DFT results

ZnRh2Hf (#225)
functional: r2SCAN
formation energy: -0.90 eV atom⁻¹

GaNiCoTi (#216)
functional: r2SCAN
formation energy: -0.54 eV atom⁻¹

NaSmSe2O7 (#14)
functional: r2SCAN
formation energy: -1.79 eV atom⁻¹

LiLa2AgO2S2 (P-4m2)
functional: HSE06
formation energy: -2.41 eV atom⁻¹

Al2Au3PdZr2 (#156)
functional: MACE-MPA-0 (machine-learned potential)
formation energy: -0.64 eV atom⁻¹

InGaTeS2 (Cmc21)
functional: PBEsol+D3(BJ)
formation energy: -0.57 eV atom⁻¹

CoTiO3 (R-3)
functional: LDA
remark: doubtful: it includes the strain energy of another functional's geometry
formation energy: -2.38 eV atom⁻¹
expt.: formation enthalpy -1208 kJ/mol, or -2.503 eV/atom (298 K, Kubaschewski's thermochemical tables)

Cr23C6 (#225)
functional: BLYP
formation energy: -0.01 eV atom⁻¹
expt.: formation enthalpy -328.4 kJ/mol, or -0.1174 eV/atom (cubic, 298 K)